We ran HSE06 with independent particles on α-Fe2O3 (wavelength: 193) and found that its absorption coefficient α at λ = 193 nm from the HSE06 band structure is 89.34 per μm, its electronic dielectric constant ε∞ (HSE06, IPA) is 5.18 and its Abbe value based on the HSE06 electronic structure is 12.9. Measurements on Fe2O3 (R-3c) find an electronic permittivity of 7 (single crystal, in the basal plane, infrared reflectivity).